Calculated properties

We ran r2SCAN on Ba3Ag4Al4 in I-43m and found that its volume is 26.2 Å³/atom.

When AlBiO₃ in P2₁/c, monoclinic is calculated with r2SCAN, the volume is 13.9 Å³/atom.

When Sn₆Rh₄Y in I4̄2m, tetragonal is calculated with r2SCAN, the volume is 21.1 Å³/atom.

When Al₃Cu₂Ni in P3̄m1, trigonal is calculated with r2SCAN, the volume is 12.4 Å³/atom.

When NiCo₅Mo₂ in Amm2, orthorhombic is calculated with PBEsol, the volume is 11.1 Å³/atom.

When AuCaBa in Pbca, orthorhombic is calculated with r2SCAN, the volume is 36.2 Å³/atom.

When Au₂Lu in I4/mmm, tetragonal is calculated with r2SCAN, the volume is 19.8 Å³/atom.

We ran r2SCAN on SrTeO₃ in C2, monoclinic and found that its volume is 18.1 Å³/atom. In experiments on it, the volume is 17.89 Å³/atom (295 K, diffraction).

When CuTa₅ in Cmmm, orthorhombic is calculated with r2SCAN, the volume is 17.1 Å³/atom.

We ran r2SCAN on OsYGe in Pnma, orthorhombic and found that its volume is 18.7 Å³/atom.

When Sn₂Pb₃Se₅ in I4/mmm, tetragonal is calculated with PBEsol, the volume is 27.6 Å³/atom.

When VW5Mo6 in Immm is calculated with r2SCAN, the volume is 15.6 Å³/atom.